{"compound": "PbZrO₃/Sr₀.₅Pb₀.₅ZrO₃ heterostructure, pseudomorphic on LaInO₃(001)", "method": "a dielectric-dependent hybrid+SOC", "remark": "this method failed a lab check: barrier for electrons", "conduction band step from PbZrO₃ to Sr₀.₅Pb₀.₅ZrO₃ [eV]": 0.814}
{"compound": "Ru₂Ba₂Ge₂N", "space_group": "C2/m", "method": "r²SCAN", "nearest-neighbour bond length d(Ru–N) [Å]": 1.86, "nearest-neighbour bond length d(Ru–Ge) [Å]": 2.45, "nearest-neighbour bond length d(Ba–N) [Å]": 2.97}
{"compound": "AlNb₄C₃", "space_group": "P6₃/mmc", "method": "r2SCAN0", "shear modulus of a randomly oriented polycrystal [GPa]": 166, "polycrystalline elastic modulus E [GPa]": 406, "Poisson's ratio of a randomly oriented polycrystal": 0.222, "c11 [GPa]": 478, "c12 [GPa]": 131, "c13 [GPa]": 151, "measured": "shear modulus = 127 GPa, Young's modulus = 306 GPa (413 MAX phase), Poisson's ratio = 0.2 (413 MAX phase)"}
{"compound": "beta-Si₃N₄", "system": "Pd interstitial (Pdᵢ)", "method": "HSE06", "(−1/−2) double acceptor level above the valence band [eV]": 5.19, "(−1/−2) double acceptor level below the conduction band [eV]": 0.57}